Simulation summary

## tetragonal gallium(III) selenide [I4₁md, No. 109]
r2SCAN results
refractive indices for light polarised (across c): 2.389
refractive indices for light polarised (along c): 2.314
observed: Ga2Se3 (F-43m): refractive index 2.7 (Wemple-DiDomenico fit to the index from reflectance below the gap)

## monoclinic Bi₂GeO₅ [Cm, No. 8]
r2SCAN results
refractive indices for light polarised (at θ = 14° from z and φ = 0° from x): 1.948
refractive indices for light polarised (at θ = 76° from z and φ = 180° from x): 2.185
refractive indices for light polarised (along b): 2.235

## orthorhombic AlAsS₄ [I222, No. 23]
r2SCAN results
refractive indices for light polarised (along a): 2.272
refractive indices for light polarised (along b): 1.915
refractive indices for light polarised (along c): 2.005

## triclinic CaAs₂S₄ [P1, No. 1]
r2SCAN results
refractive indices for light polarised (at θ = 81° from z and φ = 82° from x): 2.329
refractive indices for light polarised (at θ = 19° from z and φ = −160° from x): 2.730
refractive indices for light polarised (at θ = 73° from z and φ = −11° from x): 2.980

## tetragonal ordered MgTe₀.₂Se₀.₈ [I-4m2, No. 119]
r2SCAN and r2SCAN+rVV10 results
refractive indices for light polarised (across c): 2.103
refractive indices for light polarised (along c): 2.104

## tetragonal BaSrZrS₄ [I4mm, No. 107]
r2SCAN and r2SCAN+rVV10 results
refractive indices for light polarised (across c): 2.582
refractive indices for light polarised (along c): 2.455

## rhombohedral Ca₂YBiO₆ [R3, No. 146]
r2SCAN results
refractive indices for light polarised (across c): 2.045
refractive indices for light polarised (along c): 2.016